DFT results

With r²SCAN+rVV10, we obtain for Cs2AgIn3Te6 [C2/c] a cell volume per atom of 39.8 Å³ per atom. Calculations on Y2TaNbSi2 [P-4m2] with r²SCAN yield a cell volume per atom of 20.8 Å³ per atom. With r²SCAN, we obtain for half-Heusler MnNiSb a cell volume per atom of 17.0 Å³ per atom. As measured, it has a volume of 17.35 Å³/atom (diffraction). With r²SCAN, we obtain for Ag2Ba7Pd2 [Imm2, No. 44] a cell volume per atom of 40.0 Å³ per atom.